Calculated properties

Within r2SCAN, Mg2In [No. 189] is found to have a superconducting gap of 0.032 meV, a London penetration depth of 38 nm, a coherence length of 4600 nm, a Sommerfeld coefficient with phonon enhancement of 3.3 mJ/(K² mol of formula units), a states of both spins at Fermi level of 0.33 per eV per atom and a plasma energy of 6.2 eV.

Within PBEsol, GeSi5C6 [No. 25] is found to have an energy of formation of -0.2 eV per atom.

Na2PdH4 [No. 139] was studied in HSE06, where its lattice constant a equals 5.317 Å, its lattice constant c equals 6.542 Å, its density equals 2.809 g/cm³, its mean distance to the nearest neighbour equals 1.886 Å and its shortest distance between two atoms equals 1.640 Å.

The (2 1 1) surface plane of Ca4Rh7As6 [No. 229] was studied in r2SCAN, where its work function equals 3.6 eV.

V_S in wurtz-stannite Cu2HgSiS4 (position 2a, x/a = 0, y/b = 0.36, z/c = 0.09) was studied in r²SCAN with HSE06 band edges, where its transition level above valence band (0/-1) equals 1.53 eV and its transition level below conduction band (0/-1) equals 0.11 eV.

Within r²SCAN shifted to the HSE06 gap, YSe2 [No. 14] is found to have a refractive index at 589 nm (nearly perpendicular to the ab plane) of 4.49, a refractive index at 589 nm (at 3° from a) of 3.19 and a refractive index at 589 nm (along b) of 4.52.

Within r2SCAN, Ti5Mn3 [No. 123] is found to have a mean interband ε2 from 800 to 2500 nm of 29.

Ta(110)/tetragonal BaTiO3(110) was studied in r²SCAN+rVV10 with HSE06 band edges (remark: this method failed a lab check: a barrier's change between two metals on one substrate), where its electron barrier equals 0.03 eV and its hole barrier equals 3.26 eV.

low-temperature phase MnBi [P63/mmc] was studied in r2SCAN, where its quadrupole coupling size (Bi) equals 45.2 MHz and its highest NQR line (Bi) equals 7.54 MHz.

Within r2SCAN, the (0 0 1) surface plane of Ba3IrO6 [No. 12] is found to have a surface energy of 0.8 J/m².

K2NaMoF6 [Fm-3m] was studied in r²SCAN+U, where its energy above hull equals 8 meV/atom and its density equals 3.37 g/cm³. Measurements on it find a density of 3.2 g/cm³ (elpasolite, powder).

Within rVV10, ZrPtS3Te [No. 156] is found to have a volume of 23 Å³ per atom.

Within optB88-vdW, wurtzite-stannite Cu2MgSiS4 is found to have a lattice constant a of 7.587 Å, a lattice constant b of 6.455 Å and a lattice constant c of 6.219 Å. Measurements on it find a = 7.563, b = 6.448, c = 6.179 Å (293 K, diffraction, on the paper's own axes).

Sr2La3Nb3O14 [No. 5] was studied in r2SCAN, where its density equals 5.65 g/cm³, its energy above competing phases equals 33 meV/atom and its cohesive energy equals 6.73 eV/atom.

ZrTiAs [No. 139] was studied in r2SCAN, where its colour CIELAB (L*) equals 76, its colour CIELAB (a*) equals 1, its colour CIELAB (b*) equals 1 and its colour CIELAB (C*) equals 1.

HfWO4 [No. 113] was studied in mBEEF, where its energy of formation equals -2.7 eV per atom.